Calculated properties

Crystal & Symmetry & System & Functional & Remark & Magnetic moment per atom [μ_B/atom] & expt. \\
\hline
InDySe$_{2}$ & R$\bar{3}$m, No. 166 & - & PBEsol & - & 1.21 & - \\
NiO & R$\bar{3}$m, No. 166 & -3% axial strain in the [1$\bar{1}$00] direction & r2SCAN & - & 0.00 & - \\
C$_{4}$H$_{12}$Cu$_{3}$Mo$_{2}$N$_{2}$O$_{10}$ & P$\bar{1}$, No. 2 & - & r2SCAN+U+rVV10 & - & 0.00 & - \\
GaFeV$_{6}$ & Pm$\bar{3}$, No. 200 & - & r2SCAN & - & 0.09 & - \\
USbSe & P4/nmm, No. 129 & - & r2SCAN & - & 0.93 & saturation moment per atom 0.56 μB (5 K, spontaneous moment from easy-axis magnetisation) \\
YCu3AlTc3O12 & R-3 & - & r2SCAN+U & - & 0.30 & - \\
Cu$_{2}$AsF & P4$_{1}$22, No. 91 & - & r2SCAN+rVV10 & - & 0.00 & - \\
MnTa$_{3}$O$_{8}$ & Cm, No. 8 & - & r2SCAN & not the ground state & 0.42 & - \\